Computed values

Within DFT (r2SCAN), monoclinic Fe$_4$ZnN in No. 15 is found to have an energy above the convex hull of 80 meV atom⁻¹, an E$_{coh}$ per atom of 4.15 eV atom⁻¹, an electronic DOS g(E$_F$) of 0.55 per eV per atom, a γ$_{band}$ of 7.80 mJ/(mol K²) and a D$_{calc}$ of 7.51 g/cm³. Within DFT (r2SCAN), tetragonal RuNbO$_4$ in No. 109 is found to have an energy above the convex hull of 18 meV atom⁻¹, an E$_{coh}$ per atom of 6.13 eV atom⁻¹, an electronic DOS g(E$_F$) of 0.11 per eV per atom, a γ$_{band}$ of 1.56 mJ/(mol K²) and a D$_{calc}$ of 6.39 g/cm³. Within DFT (r2SCAN), tetragonal AgCuIrF$_6$ in No. 102 is found to have an energy above the convex hull of 92 meV atom⁻¹, an E$_{coh}$ per atom of 3.63 eV atom⁻¹, an electronic DOS g(E$_F$) of 0.40 per eV per atom, a γ$_{band}$ of 8.55 mJ/(mol K²), a D$_{calc}$ of 6.55 g/cm³ and a formation energy per atom including spin-orbit coupling of -1.514 eV atom⁻¹. Within DFT (r2SCAN), rhombohedral MnPt$_3$Sb$_8$ in No. 148 is found to have an energy above the convex hull of 31 meV atom⁻¹, an E$_{coh}$ per atom of 3.79 eV atom⁻¹, an electronic DOS g(E$_F$) of 0.17 per eV per atom, a γ$_{band}$ of 4.8 mJ/(mol K²), a D$_{calc}$ of 9.62 g/cm³ and a formation energy per atom including spin-orbit coupling of -0.395 eV atom⁻¹. Within DFT (r2SCAN), orthorhombic Y$_2$NiAu$_3$ in No. 25 is found to have an energy above the convex hull of 114 meV atom⁻¹, an E$_{coh}$ per atom of 4.55 eV atom⁻¹, an electronic DOS g(E$_F$) of 0.64 per eV per atom, a γ$_{band}$ of 9.06 mJ/(mol K²), a D$_{calc}$ of 10.99 g/cm³ and a formation energy per atom including spin-orbit coupling of -0.710 eV atom⁻¹. Rh2CuAl3 in Cmmm was studied in DFT (r2SCAN), where its energy above the convex hull equals 52 meV atom⁻¹, its E$_{coh}$ per atom equals 5.10 eV atom⁻¹, its electronic DOS g(E$_F$) equals 0.39 per eV per atom, its γ$_{band}$ equals 5.46 mJ/(mol K²) and its D$_{calc}$ equals 7.36 g/cm³. BiInS2 in R-3m was studied in r²SCAN+rVV10, where its energy above the convex hull equals 30 meV atom⁻¹, its E$_{coh}$ per atom equals 3.39 eV atom⁻¹, its electronic DOS g(E$_F$) equals 0.13 per eV per atom, its γ$_{band}$ equals 1.24 mJ/(mol K²), its D$_{calc}$ equals 6.35 g/cm³ and its formation energy per atom including spin-orbit coupling equals -0.536 eV atom⁻¹. Within DFT (r2SCAN), cubic MnNi$_7$ in No. 225 is found to have an energy above the convex hull of 17 meV atom⁻¹, an E$_{coh}$ per atom of 4.56 eV atom⁻¹, an electronic DOS g(E$_F$) of 0.92 per eV per atom, a γ$_{band}$ of 17.28 mJ/(mol K²) and a D$_{calc}$ of 8.92 g/cm³. monoclinic Ba$_3$AuAs in No. 12 was studied in r²SCAN+rVV10, where its energy above the convex hull equals 79 meV atom⁻¹, its E$_{coh}$ per atom equals 3.63 eV atom⁻¹, its electronic DOS g(E$_F$) equals 0.60 per eV per atom, its γ$_{band}$ equals 7.00 mJ/(mol K²), its D$_{calc}$ equals 6.12 g/cm³ and its formation energy per atom including spin-orbit coupling equals -0.917 eV atom⁻¹. Within DFT (r2SCAN), monoclinic RbNp$_2$F$_8$ in No. 12 is found to have an energy above the convex hull of 0.0 meV atom⁻¹, an E$_{coh}$ per atom of 5.45 eV atom⁻¹, an electronic DOS g(E$_F$) of 0.77 per eV per atom, a γ$_{band}$ of 20.0 mJ/(mol K²), a D$_{calc}$ of 6.80 g/cm³ and a formation energy per atom including spin-orbit coupling of -3.925 eV atom⁻¹. Within DFT (r2SCAN), rhombohedral MgScSe$_2$ in No. 166 is found to have an energy above the convex hull of 95 meV atom⁻¹, an E$_{coh}$ per atom of 4.26 eV atom⁻¹, an electronic DOS g(E$_F$) of 0.52 per eV per atom, a γ$_{band}$ of 4.92 mJ/(mol K²) and a D$_{calc}$ of 4.61 g/cm³. orthorhombic Mg$_8$RuSn$_2$ in No. 71 was studied in DFT (r2SCAN), where its energy above the convex hull equals 64 meV atom⁻¹, its E$_{coh}$ per atom equals 2.52 eV atom⁻¹, its electronic DOS g(E$_F$) equals 0.26 per eV per atom, its γ$_{band}$ equals 6.6 mJ/(mol K²), its D$_{calc}$ equals 3.79 g/cm³ and its formation energy per atom including spin-orbit coupling equals -0.110 eV atom⁻¹. CuRh3O6 in R3 was studied in DFT (r2SCAN), where its energy above the convex hull equals 47 meV atom⁻¹, its E$_{coh}$ per atom equals 4.58 eV atom⁻¹, its electronic DOS g(E$_F$) equals 0.12 per eV per atom, its γ$_{band}$ equals 2.8 mJ/(mol K²) and its D$_{calc}$ equals 7.52 g/cm³. hexagonal MoAs in No. 187 was studied in DFT (r2SCAN), where its energy above the convex hull equals 38 meV atom⁻¹, its E$_{coh}$ per atom equals 4.52 eV atom⁻¹, its electronic DOS g(E$_F$) equals 0.42 per eV per atom, its γ$_{band}$ equals 1.96 mJ/(mol K²) and its D$_{calc}$ equals 8.79 g/cm³. Zr4NbAl3 in C2/m was studied in DFT (r2SCAN), where its energy above the convex hull equals 80 meV atom⁻¹, its E$_{coh}$ per atom equals 5.36 eV atom⁻¹, its electronic DOS g(E$_F$) equals 0.77 per eV per atom, its γ$_{band}$ equals 14.48 mJ/(mol K²) and its D$_{calc}$ equals 5.62 g/cm³. Within DFT (r2SCAN), monoclinic La$_3$Pd$_4$Zn$_2$ in No. 12 is found to have an energy above the convex hull of 29 meV atom⁻¹, an E$_{coh}$ per atom of 4.21 eV atom⁻¹, an electronic DOS g(E$_F$) of 0.58 per eV per atom, a γ$_{band}$ of 12.24 mJ/(mol K²) and a D$_{calc}$ of 8.13 g/cm³. rhombohedral Mn$_3$RhSe$_6$ in No. 146 was studied in DFT (r2SCAN), where its energy above the convex hull equals 69 meV atom⁻¹, its E$_{coh}$ per atom equals 3.70 eV atom⁻¹, its electronic DOS g(E$_F$) equals 0.26 per eV per atom, its γ$_{band}$ equals 6.2 mJ/(mol K²) and its D$_{calc}$ equals 5.99 g/cm³. Ca2NiAg in Amm2 was studied in DFT (r2SCAN), where its energy above the convex hull equals 89 meV atom⁻¹, its E$_{coh}$ per atom equals 3.05 eV atom⁻¹, its electronic DOS g(E$_F$) equals 0.43 per eV per atom, its γ$_{band}$ equals 4.12 mJ/(mol K²) and its D$_{calc}$ equals 4.25 g/cm³. tetragonal CoZn in No. 123 was studied in DFT (r2SCAN), where its energy above the convex hull equals 71 meV atom⁻¹, its E$_{coh}$ per atom equals 3.09 eV atom⁻¹, its electronic DOS g(E$_F$) equals 0.59 per eV per atom, its γ$_{band}$ equals 2.76 mJ/(mol K²) and its D$_{calc}$ equals 8.56 g/cm³. rhombohedral Ti$_3$Fe$_8$Ga in No. 160 was studied in DFT (r2SCAN), where its energy above the convex hull equals 32 meV atom⁻¹, its E$_{coh}$ per atom equals 4.70 eV atom⁻¹, its electronic DOS g(E$_F$) equals 0.57 per eV per atom, its γ$_{band}$ equals 16.1 mJ/(mol K²) and its D$_{calc}$ equals 6.97 g/cm³. tetragonal Y$_2$PtCu$_3$Ga$_4$ in No. 115 was studied in DFT (r2SCAN), where its energy above the convex hull equals 35 meV atom⁻¹, its E$_{coh}$ per atom equals 4.32 eV atom⁻¹, its electronic DOS g(E$_F$) equals 0.46 per eV per atom, its γ$_{band}$ equals 10.7 mJ/(mol K²), its D$_{calc}$ equals 8.17 g/cm³ and its formation energy per atom including spin-orbit coupling equals -0.618 eV atom⁻¹. monoclinic Pd$_5$Sb in No. 12 was studied in DFT (r2SCAN), where its energy above the convex hull equals 11 meV atom⁻¹, its E$_{coh}$ per atom equals 4.15 eV atom⁻¹, its electronic DOS g(E$_F$) equals 0.49 per eV per atom, its γ$_{band}$ equals 6.96 mJ/(mol K²), its D$_{calc}$ equals 11.53 g/cm³ and its formation energy per atom including spin-orbit coupling equals -0.298 eV atom⁻¹. Within r²SCAN+rVV10, Y2Au2Bi in P4/mbm is found to have an energy above the convex hull of 117 meV atom⁻¹, an E$_{coh}$ per atom of 4.66 eV atom⁻¹, an electronic DOS g(E$_F$) of 0.44 per eV per atom, a γ$_{band}$ of 5.20 mJ/(mol K²), a D$_{calc}$ of 10.75 g/cm³ and a formation energy per atom including spin-orbit coupling of -0.889 eV atom⁻¹. tetragonal Sr$_2$Rh$_3$AgSb$_4$ in No. 115 was studied in DFT (r2SCAN), where its energy above the convex hull equals 68 meV atom⁻¹, its E$_{coh}$ per atom equals 3.99 eV atom⁻¹, its electronic DOS g(E$_F$) equals 0.50 per eV per atom, its γ$_{band}$ equals 11.7 mJ/(mol K²), its D$_{calc}$ equals 7.81 g/cm³ and its formation energy per atom including spin-orbit coupling equals -0.689 eV atom⁻¹. Within DFT (r2SCAN), Ca2MnIr4Ga3 in P-4m2 is found to have an energy above the convex hull of 27 meV atom⁻¹, an E$_{coh}$ per atom of 5.04 eV atom⁻¹, an electronic DOS g(E$_F$) of 0.33 per eV per atom, a γ$_{band}$ of 7.7 mJ/(mol K²), a D$_{calc}$ of 10.2 g/cm³ and a formation energy per atom including spin-orbit coupling of -0.579 eV atom⁻¹. tetragonal Ba$_4$Ca$_5$ in No. 139 was studied in DFT (r2SCAN), where its energy above the convex hull equals 34 meV atom⁻¹, its E$_{coh}$ per atom equals 2.03 eV atom⁻¹, its electronic DOS g(E$_F$) equals 1.21 per eV per atom, its γ$_{band}$ equals 25.65 mJ/(mol K²) and its D$_{calc}$ equals 2.60 g/cm³. Within DFT (r2SCAN), tetragonal LaZn$_2$Si$_2$ in No. 123 is found to have an energy above the convex hull of 81 meV atom⁻¹, an E$_{coh}$ per atom of 3.66 eV atom⁻¹, an electronic DOS g(E$_F$) of 0.28 per eV per atom, a γ$_{band}$ of 3.30 mJ/(mol K²) and a D$_{calc}$ of 5.78 g/cm³. Within r²SCAN+U, rhombohedral Sr$_3$La$_2$CoFe$_4$O$_{15}$ in No. 166 is found to have an energy above the convex hull of 8 meV atom⁻¹, an electronic DOS g(E$_F$) of 0.10 per eV per atom, a γ$_{band}$ of 5.8 mJ/(mol K²) and a D$_{calc}$ of 6.11 g/cm³. CePd2Sn3 in Pbcm was studied in DFT (r2SCAN), where its energy above the convex hull equals 0.0 meV atom⁻¹, its E$_{coh}$ per atom equals 4.35 eV atom⁻¹, its electronic DOS g(E$_F$) equals 0.41 per eV per atom, its γ$_{band}$ equals 5.76 mJ/(mol K²) and its D$_{calc}$ equals 8.65 g/cm³. Within DFT (r2SCAN), Fe7Ge4 in P-6m2 is found to have an energy above the convex hull of 108 meV atom⁻¹, an E$_{coh}$ per atom of 4.34 eV atom⁻¹, an electronic DOS g(E$_F$) of 0.46 per eV per atom, a γ$_{band}$ of 11.9 mJ/(mol K²) and a D$_{calc}$ of 7.84 g/cm³. Within DFT (r2SCAN), Sr6Cu2Sn7 in C2/m is found to have an energy above the convex hull of 33 meV atom⁻¹, an E$_{coh}$ per atom of 3.38 eV atom⁻¹, an electronic DOS g(E$_F$) of 0.37 per eV per atom, a γ$_{band}$ of 13.1 mJ/(mol K²), a D$_{calc}$ of 5.47 g/cm³ and a formation energy per atom including spin-orbit coupling of -0.624 eV atom⁻¹. Within DFT (r2SCAN), tetragonal Nb$_5$Se$_4$ in No. 87 is found to have an energy above the convex hull of 12 meV atom⁻¹, an E$_{coh}$ per atom of 5.50 eV atom⁻¹, an electronic DOS g(E$_F$) of 0.53 per eV per atom, a γ$_{band}$ of 11.34 mJ/(mol K²) and a D$_{calc}$ of 7.60 g/cm³. In experiments on it, the Sommerfeld coefficient is 18.09 mJ/(mol K²) (at a low temperature, by heat capacity, on a polycrystal).